{"formula": "WSi", "sg": "P-6m2", "xc": "r²SCAN", "electrical resistivity at 300 K [uOhm cm]": 14.5}
{"formula": "GaSi2Se", "sg": "P-3m1", "xc": "r²SCAN+rVV10", "net magnetic moment μ [Bohr magnetons per atom]": 0.00}
{"formula": "ordered Mo2Se0.75Te0.25", "sg": "P3m1", "xc": "LDA", "mean atomic volume [A^3/atom]": 16.8}
{"formula": "Hg2P2Se6", "sg": "C2/c", "xc": "r²SCAN", "ΔHf [eV per atom]": -0.19}
{"formula": "Ra3SnS4", "sg": "R3m", "xc": "r²SCAN+rVV10", "electron effective mass m* [m_e]": 0.61}
{"formula": "Bi2WO6", "sg": "Aea2", "xc": "PBE0@PBE", "calculated smallest direct gap [eV]": 3.832}
{"formula": "CoVO4", "sg": "C2/m", "xc": "r²SCAN+U+rVV10", "density [g/cm^3]": 4.57, "E_compound − E_competing phases [meV per atom]": 40}
{"formula": "AgGaSSe", "sg": "P-6m2", "xc": "r²SCAN+D3(BJ)", "density [g/cm^3]": 4.933, "nearest-neighbor distance averaged over all atoms [Å]": 2.400, "lattice parameter a [Å]": 3.877, "c [Å]": 14.93, "⟨d⟩ from the Ag site to its 4 NNs [Å]": 2.474}
{"formula": "Zr3Os", "sg": "P4/mmm", "xc": "r²SCAN", "mean atomic volume [A^3/atom]": 20.2}
{"formula": "SnO2", "sg": "P-3m1", "xc": "r²SCAN+D3(BJ)", "electron effective mass m* [m_e]": 0.30, "experiment": "SnO2 (rutile, P42/mnm): electron mass 0.24 m_e"}
{"formula": "NbAlB4", "sg": "P6/mmm", "xc": "r²SCAN", "modulus of elasticity in shear [GPa]": 185, "Young's modulus [GPa]": 441}
{"formula": "La5Mg", "sg": "Cmmm", "xc": "r²SCAN", "mean atomic volume [A^3/atom]": 34.8}
{"formula": "UO2(SeO4)", "sg": "P2_1/c", "xc": "HSE06+D3", "calculated bandgap [eV]": 4.59}
{"formula": "cubic BaF2", "xc": "GW (G0W0@PBEsol)", "calculated smallest direct gap [eV]": 9.918, "experiment": "smallest direct gap 11.0 eV (fluorite, single crystal, Γ15-Γ1 interband transition, above exciton peak, reflection spectra)"}
{"formula": "CsLiCaS2", "sg": "I-4m2", "xc": "r²SCAN", "remark": "without LO-TO splitting", "highest-frequency Γ mode without LO–TO splitting [cm-1]": 331}
{"formula": "Ta2Ni3Si", "sg": "P63/mmc", "xc": "GGA-PBEsol", "mean atomic volume [A^3/atom]": 12.6}
{"formula": "ordered In0.75Ga0.25Sb", "sg": "P-43m", "xc": "GGA-PBEsol", "maximum phonon frequency at Γ (simulation cell) [cm-1]": 193.1, "mixing energy relative to GaSb and InSb in the F-43m structure [meV per atom]": 10.10}
{"formula": "Cs2SiH2Br4", "sg": "P4/mmm", "xc": "G0W0 with the Bethe-Salpeter equation (from r²SCAN)", "lowest direct exciton energy (G0W0+BSE) [eV]": 5.06, "calculated electron–hole binding energy counted in the optical gap E_opt [eV]": 1.02}
{"formula": "D022-TiGa3", "sg": "I4/mmm", "xc": "r²SCAN", "ωln [meV]": 18.8, "λ⟨ω²⟩ (r2SCAN) [meV²]": 110}
{"formula": "BaCd2P2", "sg": "P-3m1", "xc": "a learned potential, harmonic, on a structure that the potential relaxed and DFT didn't", "frequency of the softest zone-centre optic mode with a machine-learning interatomic potential (negative when imaginary) [cm-1]": 73, "MLIP highest zone-center phonon frequency without the non-analytical correction [cm-1]": 266, "lowest phonon frequency at cell-doubling wavevectors from a machine-learning potential (negative if imaginary) [cm-1]": 43, "imaginary soft-mode frequency from an ML potential (most negative value, 0 if none) [cm-1]": 0, "MLIP maximum phonon frequency [cm-1]": 295, "mean phonon frequency ⟨ω⟩ (MLIP) [cm-1]": 155, "experiment": "highest zone-centre phonon 262 cm⁻¹ (powder, Raman)"}
{"formula": "A15 V3Si", "sg": "Pm-3n", "xc": "r²SCAN", "calculated bandgap [eV]": 0.00, "experiment": "band gap 0 eV (a metal, no gap)"}
{"formula": "AuGaO2", "sg": "P63/mmc", "xc": "GGA-PBEsol", "N(E) within ~0.2 eV of EF [states/eV per atom]": 0.092, "Voigt–Reuss–Hill shear modulus [GPa]": 58.55, "polycrystalline Young's modulus (Hill) [GPa]": 158.0, "elastic constant C11 [GPa]": 254.9, "elastic constant C12 [GPa]": 103.1, "elastic constant C13 [GPa]": 113.9}
{"formula": "B1 BaSe", "case": "under an applied pressure of 2 GPa", "xc": "PW91", "mean atomic volume [A^3/atom]": 34.9, "experiment": "BaSe (Fm-3m) at ambient pressure: volume 35.94 Å³/atom (diffraction)"}
{"formula": "NiAg2", "sg": "I4/mmm", "xc": "EAM (force field)", "softest optical mode frequency at q = 0 (negative if unstable) [cm-1]": 98.17}
{"formula": "Na2TiTeO6", "sg": "P21/c", "xc": "r²SCAN", "calculated minimum vertical gap between the valence and conduction bands [eV]": 2.56}
{"formula": "alpha-MoB2", "sg": "P6/mmm", "case": "at 10 GPa", "xc": "LDA", "softest optical mode frequency at q = 0 (negative if unstable) [cm-1]": 318.2}
{"formula": "Li2Si4O9", "sg": "R-3", "xc": "r²SCAN+rVV10", "frequency of the lowest-lying optic mode at the zone centre [cm-1]": 91, "highest zone-centre vibrational frequency including the LO shift [cm-1]": 1271}
{"formula": "RbKMnF4", "sg": "I4mm", "xc": "r²SCAN", "remark": "doubtful: it includes the strain energy of another functional's geometry", "ΔHf [eV per atom]": -3.00}
{"formula": "Co6Rh", "sg": "R-3", "xc": "r²SCAN", "density [g/cm^3]": 9.47, "E_compound − E_competing phases [meV per atom]": 18, "cohesive energy of the solid [eV per atom]": 4.82, "total DOS at the Fermi energy [per eV per atom]": 0.76}
{"formula": "RbNa3Mg4F12", "sg": "R32", "xc": "r²SCAN", "mean atomic volume [A^3/atom]": 11.9}
{"formula": "Pd2CuGe", "sg": "Fm-3m", "xc": "r²SCAN", "net magnetic moment μ [Bohr magnetons per atom]": 0.00}
{"formula": "ZnBe4S5", "sg": "Imm2", "xc": "HSE", "mean atomic volume [A^3/atom]": 15.3}